Calculated properties

Compound  Space group  Method  Result  measured
CuCrHfS4  Imma  r²SCAN  isochoric molar heat capacity at 50 K 35.7 J/(mol K); isochoric molar heat capacity at 100 K 85.4 J/(mol K); isochoric molar heat capacity at 200 K 138.6 J/(mol K); isochoric molar heat capacity at 298 K 156.8 J/(mol K); isochoric molar heat capacity at 600 K 170.1 J/(mol K); isochoric molar heat capacity at 1000 K 172.9 J/(mol K)  -
Sc2WO6  P42/mnm  r²SCAN  vibrational entropy at 50 K 8.1 J/(mol K); vibrational entropy at 100 K 33.3 J/(mol K); vibrational entropy at 200 K 99.0 J/(mol K); vibrational entropy at 298 K 159.3 J/(mol K); vibrational entropy at 600 K 292.5 J/(mol K); vibrational entropy at 1000 K 401.4 J/(mol K)  -
TaPd8  I4/mmm  PBEsol+DMFT  γel 7.677 mJ/(mol K²)  -
Hf3Ag4  I4/mmm  r²SCAN  energy above the ground-state hull 27 meV/atom; E_coh 4.43 eV atom⁻¹; total density of states (TDOS) at EF 0.32 per eV per atom; Sommerfeld parameter γ from the bare DOS at EF 5.32 mJ/(mol K²); theoretical density 12.12 g/cm³; DFT+SOC formation energy -0.068 eV atom⁻¹  -
Ag2Nb3AsS6  Amm2  r²SCAN  energy above the ground-state hull 62 meV/atom; E_coh 4.68 eV atom⁻¹; total density of states (TDOS) at EF 0.58 per eV per atom; Sommerfeld parameter γ from the bare DOS at EF 16.4 mJ/(mol K²); theoretical density 5.47 g/cm³  -
Ni2ZnSi2  P-3m1  r2SCAN, harmonic  r2SCAN vibrational entropy at 298 K 129.5 J/(mol K); highest Γ-point phonon frequency without LO-TO splitting (r2SCAN) 431 cm^-1; frequency of the leading phonon instability in r²SCAN (negative, 0 if no mode is unstable) 0 cm^-1; min. optical phonon freq. at Γ (DFT-r2SCAN, neg. if imag.) 134 cm^-1; mode-averaged phonon frequency ω_avg from the r2SCAN meta-GGA 232 cm^-1; r2SCAN ZPE 43.1 meV/atom  -
Cu2AlTe3  Cc  r2SCAN+rVV10  energy above the ground-state hull 6 meV/atom; E_coh 3.54 eV atom⁻¹; total density of states (TDOS) at EF 0.43 per eV per atom; Sommerfeld parameter γ from the bare DOS at EF 6.06 mJ/(mol K²); theoretical density 5.67 g/cm³; DFT+SOC formation energy -0.276 eV atom⁻¹  -
HfVAl6  P4/mmm  r²SCAN  energy above the ground-state hull 23 meV/atom; E_coh 4.44 eV atom⁻¹; total density of states (TDOS) at EF 0.26 per eV per atom; Sommerfeld parameter γ from the bare DOS at EF 4.88 mJ/(mol K²); theoretical density 5.16 g/cm³; DFT+SOC formation energy -0.365 eV atom⁻¹  -
Zr2Co  Immm  r²SCAN  energy above the ground-state hull 75 meV/atom; E_coh 5.51 eV atom⁻¹; total density of states (TDOS) at EF 0.98 per eV per atom; Sommerfeld parameter γ from the bare DOS at EF 6.93 mJ/(mol K²); theoretical density 7.07 g/cm³  Zr2Co (I4/mcm): Sommerfeld coefficient 27.99 mJ/(mol K²) (at a low temperature, by calorimetry)
Y4BiAs2Te  P2/m  r2SCAN+rVV10  energy above the ground-state hull 15 meV/atom; E_coh 5.20 eV atom⁻¹; total density of states (TDOS) at EF 0.26 per eV per atom; Sommerfeld parameter γ from the bare DOS at EF 4.88 mJ/(mol K²); theoretical density 6.45 g/cm³; DFT+SOC formation energy -1.622 eV atom⁻¹  -
SrAlCr2O8  Cm  r2SCAN+U  energy above the ground-state hull 98 meV/atom; total density of states (TDOS) at EF 0.42 per eV per atom; Sommerfeld parameter γ from the bare DOS at EF 11.9 mJ/(mol K²); theoretical density 3.52 g/cm³  -
Ti8MnAl2  Immm  r²SCAN  energy above the ground-state hull 58 meV/atom; E_coh 4.54 eV atom⁻¹; total density of states (TDOS) at EF 0.68 per eV per atom; Sommerfeld parameter γ from the bare DOS at EF 17.6 mJ/(mol K²); theoretical density 4.52 g/cm³  -
Ca2LaAu2  P4/mbm  r²SCAN  energy above the ground-state hull 50 meV/atom; E_coh 3.69 eV atom⁻¹; total density of states (TDOS) at EF 0.71 per eV per atom; Sommerfeld parameter γ from the bare DOS at EF 8.35 mJ/(mol K²); theoretical density 7.28 g/cm³; DFT+SOC formation energy -0.712 eV atom⁻¹  -
La2Ni3AuSb4  P-4m2  r²SCAN  energy above the ground-state hull 57 meV/atom; E_coh 4.25 eV atom⁻¹; total density of states (TDOS) at EF 0.35 per eV per atom; Sommerfeld parameter γ from the bare DOS at EF 8.2 mJ/(mol K²); theoretical density 8.86 g/cm³; DFT+SOC formation energy -0.711 eV atom⁻¹  -
Cu2NiO3  I4/mmm  r2SCAN, harmonic  r2SCAN first phonon gap ω_top/ω_bottom (no gap = 1) 1; r2SCAN ZPE 51.4 meV/atom; r2SCAN vibrational entropy at 298 K 139.2 J/(mol K); r2SCAN harmonic volumetric specific heat at 298 K 3.685 MJ/(m³·K)  -
PtSe2F  P-1  r2SCAN+rVV10  isochoric molar heat capacity at 50 K 27.6 J/(mol K); isochoric molar heat capacity at 100 K 60.4 J/(mol K); isochoric molar heat capacity at 200 K 84.8 J/(mol K); isochoric molar heat capacity at 298 K 92.0 J/(mol K); isochoric molar heat capacity at 600 K 97.6 J/(mol K); isochoric molar heat capacity at 1000 K 99.2 J/(mol K)  -